Calculated properties

With PET-OMAD-S+D3(BJ) (machine-learned potential), we obtain for InSb5Te9 (#156) a formation energy of -0.14 eV per atom. In the lab, YRh (Pm-3m) shows a formation enthalpy of -152 kJ/mol. Calculations on B2 YRh (Pm-3m) with HSEsol yield a formation energy of -1.01 eV per atom. Calculations on TaSbO5 (#85) with r2SCAN yield a formation energy of -2.14 eV per atom. Calculations on Sc4AsTe3 (Cmmm) with OFR2 (remark: doubtful: it includes the strain energy of another functional's geometry) yield a formation energy of -1.32 eV per atom. With r2SCAN+SOC, we obtain for Ti2Ru3PtAl2 (#123) a formation energy of -0.92 eV per atom. With r2SCAN, we obtain for Ba4NpN5 (#79) a formation energy of -0.94 eV per atom. Calculations on CaAlF5 (#19) with r2SCAN yield a formation energy of -4.00 eV per atom. Calculations on Pd3In2S2 (#166) with r2SCAN+D3(BJ) yield a formation energy of -0.58 eV per atom. Calculations on La3Zn2Ge (#65) with r2SCAN yield a formation energy of -0.51 eV per atom. Calculations on a substitutionally disordered alloy of Ca4Ir0.25Pd0.75O6 (#167) with r2SCAN yield a formation energy of -2.55 eV per atom. Calculations on Ti2Mn4Ge3C3 (C2/c) with r2SCAN yield a formation energy of -0.33 eV per atom. Calculations on Ca2LaGe4 (#71) with r2SCAN yield a formation energy of -0.73 eV per atom.